Task: estimate the HSE06 result for Mg3ZnPb2S4Se2 (P1) (+0.75% biaxial strain in the (001) plane).
Answer: calculated Eg 2.59 eV

Task: estimate the HSE06 result for ordered Cs0.5Rb0.5CaSb (#99).
Answer: calculated Eg 2.24 eV

Q: What does TM give for AgSeO3 (#11) ((001) plane strained biaxially by +4.5%)?
A: The calculated Eg is 1.01 eV.

Task: estimate the HSE06 result for Sc2TeSe (R3m) (R3m order with 40% unlike pairs).
Answer: calculated Eg 0.00 eV

Q: What does HSE06 give for ordered In0.875Ga0.125As0.625Sb0.375 (#160)?
A: The calculated Eg is 0.00 eV.

Task: estimate the LDA result for potassium silver tin chloride (KAgSnCl6) (#149).
Answer: calculated Eg 1.18 eV

Q: What does LAK give for lead tin cadmium selenide (PbSn4CdSe6) (#10)?
A: The calculated Eg is 0.00 eV.

Q: What does HSE06 give for TaN2 (Pcca)?
A: The calculated Eg is 0.00 eV.

Task: estimate the HSE06 result for C16H11N4O3Re (#2).
Answer: calculated Eg 2.67 eV

Q: What does HSE06 give for potassium silver sulfide (KAgS) (#62)?
A: The calculated Eg is 3.24 eV.

Task: estimate the HSE06 result for francium mercury arsenide (Fr4HgAs2) (#166).
Answer: calculated Eg 0.82 eV

Task: estimate the r2SCANh result for Ag2CdSiSSe3 (#8).
Answer: calculated Eg 1.50 eV

Task: estimate the LDA result for the Zr-Pt-Pd-Al compound Zr3PtPd2Al3 (#189).
Answer: calculated Eg 0.00 eV

Q: What does HSE06 give for Na2CdUSe4 (P2/m)?
A: The calculated Eg is 2.32 eV.

Experiment gives unstrained Cu2HgSnS4 (I-42m) a band gap of 0.83 eV (powder, UV/Vis/NIR diffuse reflectance).
Task: estimate the HSE06 result for stannite Cu2HgSnS4 (uniaxially strained by -1.5% along [100]).
Answer: calculated Eg 0.77 eV

Task: estimate the HSE06 result for lanthanum tin telluride (La2SnTe4) (#12).
Answer: calculated Eg 1.15 eV

Task: estimate the HSE06 result for Al2SiS (#122) (+2% uniaxial deformation along [100], cell otherwise fixed).
Answer: calculated Eg 1.82 eV

Q: What does r²SCAN give for the Ni-Au-Zn-Ga compound Ni2Au3Zn2Ga (#129)?
A: The calculated Eg is 0.00 eV.

Task: estimate the DD-RSH-CAM result for C4H6Se2 (P21/c).
Answer: calculated Eg 3.40 eV

Q: What does HSE06 give for ordered Mg0.5Zn0.5Co2S4 (#216) ((111) plane strained biaxially by -3%)?
A: The calculated Eg is 1.48 eV.

Task: estimate the HSE06 result for cobalt silicide (CoSi2) (#140) (at 3 gigapascals).
Answer: calculated Eg 0.00 eV

Task: estimate the DD-r2SCANH with spin-orbit coupling result for LuZrO3F (#166).
Answer: calculated Eg 6.64 eV

Task: estimate the HSE06 result for KRbBr2F2 (I4mm).
Answer: calculated Eg 3.39 eV

Task: estimate the r²SCAN result for gold aluminum silicide (Au2Al3Si5) (#35).
Answer: calculated Eg 0.00 eV